r2SCAN predicts that hexagonal LaCo₆Si₆ (P6/mmm) has an avg. Im ε_inter for λ from 800 to 2500 nm of 28.
r2SCAN gives cubic LaPd₄Si₁₂ (Im3̄) a G of 7.6 GPa, a Young's modulus (Y) of 22.3 GPa, a Poisson ratio of 0.47, a ρ of 5.10 g/cm3, a bulk modulus under hydrostatic loading of 125 GPa and a universal elastic anisotropy (AU) of 5.9.
r2SCAN gives PtCu6Zn (P4/mmm) a real part of the dielectric function at 633 nm of -13 and an ε2 at 633 nm of 12.
HSE06 gives the Cl_O–Zr_Al complex in corundum (Al₂O₃) (remark: shallow levels aren't counted) a max. stable charge state of 2 e.
HSE06 + SOC gives electron transport in grumiplucite (Bi₂HgS₄) (C2/m) a S at carrier concentration 1e+18 cm⁻³ and T = 900 K of -548 μV/K, a S at carrier concentration 1e+19 cm⁻³ and T = 900 K of -353 μV/K, a S at carrier concentration 1e+20 cm⁻³ and T = 900 K of -178 μV/K and a S at carrier concentration 1e+21 cm⁻³ and T = 900 K of -46 μV/K.
HSE06 predicts that monoclinic RbHgSbSe₃ (001) (P2₁/c) (top layer Sb, then Se, from the bulk band edges) has an E_vac − E_CBM of 3.0 eV.
PBEsol gives rhombohedral AgInSe₂ (R3̄m) (+0.75% uniaxial strain along [1-100]) an average volume per atom of 22 Å³/atom. Experiment gives unstrained AgInSe2 (I-42d) a volume of 27.27 Å³/atom (diffraction).
r2SCAN gives Sr3SmRhO6 (R-3c) a hole effective mass mh* in the (001) plane of 4.4 m_0 and a hole mass parallel to the c-axis of 4.1 m_0.
r2SCAN gives Y3Ag2In3 (P-62m) an average QTAIM atomic volume of Y of 17.0 Å³, an average QTAIM atomic volume of Ag of 26.9 Å³ and an average QTAIM atomic volume of In of 30.6 Å³.
r2SCAN gives tetragonal ZrPdIn₅ (P4/mmm) a G of 25.7 GPa, a Young's modulus (Y) of 70.0 GPa, a Poisson ratio of 0.36, a ρ of 8.25 g/cm3, a bulk modulus under hydrostatic loading of 83.1 GPa and a universal elastic anisotropy (AU) of 0.16.
r2SCAN predicts that tetragonal ordered Sn₀.₂₅Si₀.₇₅ (P4̄m2) has a ρ of 3.60 g/cm3, a signed distance to the hull of all other phases (positive above) of 126 meV per atom and a cohesive energy of 4.19 eV/atom.
r2SCAN gives rhombohedral Hf₃Zr₃NbN₈ (R3̄m) an elastic stiffness constant C11 of 465 GPa, an elastic stiffness constant C12 of 132 GPa, an elastic stiffness constant C13 of 146 GPa, an elastic stiffness constant C33 of 437 GPa, an elastic stiffness constant C44 of 186 GPa and an elastic stiffness constant C14 of -27.3 GPa.